| crystal | space group | case | functional | remark | volume [Å³/atom] | experimental value |
|---|---|---|---|---|---|---|
| Pt₉AgZn₂ | P4/mmm | - | r²SCAN | - | 15.1 | - |
| Cs₄RbKSb₂ | P6̄m2 | - | r²SCAN+rVV10 | - | 50.4 | - |
| Cr₂RhPt | I4̄m2 | - | r²SCAN | - | 14.0 | - |
| Al₂HfTe₅ | P2₁/m | - | r²SCAN+rVV10 | - | 32.4 | - |
| PbMgSSe | R3m | - | r²SCAN | - | 23.5 | - |
| Fe2Pt8Zn | C2/m | - | r²SCAN | - | 14.7 | - |
| Ba₂IrS₆ | Fm3̄m | - | GGA-PBEsol | - | 21.2 | - |
| Pd₂B | Pnnm | - | PET-OMat-S (machine-learned potential) | - | 12.9 | volume 12.47 Å³/atom (diffraction) |
| BaMnO₃ | P6₃mc | - | vdW-DF2 | - | 14.6 | BaMnO3 (P63/mmc): volume 13.03 Å³/atom (diffraction) |
| BaMgTaN3 | Cmcm | - | r²SCAN | - | 14.9 | - |
| AlInN2 | P-4m2 | - | PET-OMAD-S (machine-learned potential) | - | 12.8 | - |
| Zr₂Ir₂GaAl | P6̄m2 | - | r²SCAN | - | 17.1 | - |
| Ga₇As₆Sb | R3m | - | GGA-PBEsol | - | 23.5 | - |
| Pa₂AmO₆ | P3̄m1 | - | r²SCAN | - | 13.7 | - |
| CuPdSe | C2/m | - | r²SCAN | - | 16.3 | - |
| InSbO₃ | Pnma | - | r²SCANh | - | 13.3 | - |
| La4ZnIn2 | R-3m | - | r²SCAN | - | 33.1 | - |
| Hf₂Ni₁₂P₇ | P6̄ | - | r²SCAN | - | 11.7 | - |
| Mg₃CoMn₆O₁₆ | P3m1 | - | BEEF-vdW | not the ground state | 10.6 | - |
| B-V₂O₅ | C2/c | under biaxial strain of +1.5% in the (010) plane | GGA-PBEsol | - | 10.3 | unstrained V2O5 (Pmmn): volume 12.80 Å³/atom (292 K, diffraction) |
| YAl₂Ge₂ | P3̄m1 | - | HSE | - | 20.7 | volume 20.52 Å³/atom (diffraction) |
| ScZr₂Pd₂ | P4/mbm | - | r²SCAN | - | 19.8 | - |
| PbGa₂Al₂O₇ | C2/c | - | r²SCAN | - | 13.8 | - |
| InAl₃Te₄ | P6₃mc | - | rev-vdW-DF2 | - | 32.4 | - |